Calculated properties

When Rb2MnCl4 (I4/mmm) is measured, the volume is 29.40 Å³/atom (diffraction). When Rb2MnCl4 (I4/mmm) is calculated with r2SCAN+U+rVV10, the V/N is 28.9 A^3/atom.

We ran Boltzmann equation in r2SCAN+U on tetragonal VSbO$_{4}$ (No. 109) (temperature: 300, grain: 50) (remark: without scattering by spins) and found that its directionally averaged κ$_{L}$ at 300 K (BTE, r2SCAN+U) is 33.14 W/m-K, its lattice thermal conductivity along the least conductive direction at 300 K (BTE, r2SCAN+U) is 31.07 W/m-K, its ratio of κ$_{ph}$ along the most conductive direction to that along the least conductive (300 K, Boltzmann equation, r²SCAN+U) is 1.20 and its κ$_{l}$,avg at T = 300 K and grain size d = 50 nm from r²SCAN+U is 12.2 W/m-K.